Simulation summary

Compound  Space group  System  experiment  Functional  Result
TlInAt2  R-3m  -  -  r2SCAN+rVV10 shifted to the HSE06 gap  refractive index perpendicular to the c axis at 589 nm 3.38; n (E ∥ c, λ = 589 nm) 3.37
Mg₃In₂Sn₆  P-1  -  -  r²SCAN  ħω_p 5.83 eV; √⟨v_F²⟩ 8.79 ×10⁵ m/s; bulk resistivity × electron mean free path 13.5 ×10⁻¹⁶ Ω m²; lowest Drude plasma frequency 5.07 eV; maximum plasma frequency 6.38 eV; ρλ along the most favorable axis 11.6 ×10⁻¹⁶ Ω m²
Sr2IrO4  I4/mmm  -  Sr2IrO4 (I41/acd): volume 13.89 Å³/atom (diffraction)  r²SCAN  atomic volume 13.8 Å³/atom
FeBi₂PbO₆  R3  R3 atomic arrangement with 29% mixed pairs  -  optPBE-vdW  magnetic moment 0.41 μB/atom
PuTi₂O₆  C2/m  -  -  HSE  calculated smallest direct gap 3.25 eV
Ti₄W₂Ga₃C₃  C2/c  -  -  r²SCAN  electronic density of states at the Fermi level N(EF) 0.31 per eV per atom
YPtAl₂  Pnma  -  -  r²SCAN  minimum platinum–aluminum bond distance d_min 2.54 angstrom; minimum yttrium–platinum bond distance d_min 2.91 angstrom
Ga₃AlPBi₃  Amm2  -  -  GGA-PBEsol  wavenumber of the lowest-lying optical phonon at the Brillouin zone centre (negative if imaginary) 22.36 cm⁻¹
Ti₂Ga₅Ge  P4/nmm  -  -  r²SCAN  atomic volume 15.5 Å³/atom
Mn2Os(CN)6  P-31m  -  -  r²SCAN  conduction-band effective mass 0.98 m₀
MnRhZrO₅  Pbam  -  -  r2SCAN+U  largest local moment 3.74 μB; saturation magnetisation μ_0M_s 0.54 T; absolute spin polarisation at the Fermi level 100 %; energy of the lowest non-ferromagnetic order relative to the ferromagnetic state 9 meV per magnetic atom
RbSrPO4  P21/m  -  -  r²SCAN  E above hull 37 meV per atom; cohesive energy per atom 5.31 eV per atom; theoretical density 3.69 g/cc
Mg₂TaPd₉  P4/mmm  -  -  r²SCAN  average DOS within approximately ±0.4 eV of the Fermi level 0.659 states/eV per atom
Sr₆ScGa(BO₃)₆  R-3  -  -  r²SCAN  mh* (ab plane) 17 m₀; hole effective mass along c 26 m₀
NiGaGe  R-3m  -  -  r²SCAN  PDOS(EF) of nickel 3d orbitals per eV per atom of Ni 0.26; PDOS(EF) of gallium 4s orbitals per eV per atom of Ga 0.058; PDOS(EF) of gallium 4p orbitals per eV per atom of Ga 0.23; PDOS(EF) of germanium 4s orbitals per eV per atom of Ge 0.054; PDOS(EF) of germanium 4p orbitals per eV per atom of Ge 0.29
Mg4Hf4V3N11  C2/m  double counting: fixed, bands: pbesol, kelvin: 600  -  PBEsol+DMFT at 600 K with a fixed double counting  percentage of magnetic-ion-derived states at the poorer edge of the DMFT gap Eg, reported as 0 if Eg is zero or set by a wide band 0.00 %
Ni2In-type CaH2  P63/mmc  electrons  -  HSE06 + SOC  Seebeck coefficient α for a doping density of 1e+18/cm³ at 900 K -664 μV/K; Seebeck coefficient α for a doping density of 1e+19/cm³ at 900 K -466 μV/K; Seebeck coefficient α for a doping density of 1e+20/cm³ at 900 K -272 μV/K; Seebeck coefficient α for a doping density of 1e+21/cm³ at 900 K -106 μV/K
AgInGeS4  Pna21  -  -  HSE  calculated band gap Eg 2.33 eV
Na₂PdSe₂  Immm  -  -  r2SCAN shifted to the HSE06 gap  na(589 nm) 3.94; refractive index at 589 nm for light polarized along b 4.17; n (E ∥ c, λ = 589 nm) 2.16
Co₄As₃S₅  R3  -  -  r²SCAN  cobalt 3d occupation number per atom 7.8; occupied Co 3d band centre relative to EF -2.40 eV; arsenic 4s occupation number per atom 1.7; occupied As 4s band centre relative to EF -11.40 eV; arsenic 4p occupation number per atom 3.3; occupied As 4p band centre relative to EF -4.27 eV
K₂Li₁₄Zr₃O₁₄  Immm  -  -  r²SCAN  dω/dP of the highest-frequency phonon 10.5 cm-1/GPa; mode Grüneisen parameter γ(ω_max) 1.24; minimum phonon Gruneisen parameter with a low-frequency cutoff of 50 cm-1 -0.8; bulk modulus 88 GPa
scandium monoantimonide  P6₃/mmc  (11-20) surface, d_slab = 4.1 Å  -  r²SCAN  average distance from each atom to its closest neighbor 2.850 angstrom; slab thickness between the outermost nuclei 2.784 angstrom; shortest nearest-neighbor distance 2.849 angstrom
dipotassium hexaiodorhenate  P2₁/c  -  -  r2SCAN+rVV10  root-mean-square displacement of iodine atoms along a at 298 K 0.179 angstrom; rms displacement u_rms of I along [010] at T = 298 K 0.181 angstrom; √⟨u_c²⟩ of I at 298 K 0.176 angstrom
Cu₂ZnO₄  P3m1  -  -  r²SCAN  average QTAIM charge of Cu 1.41 e; average QTAIM charge of Zn 1.38 e; average QTAIM charge of O -1.05 e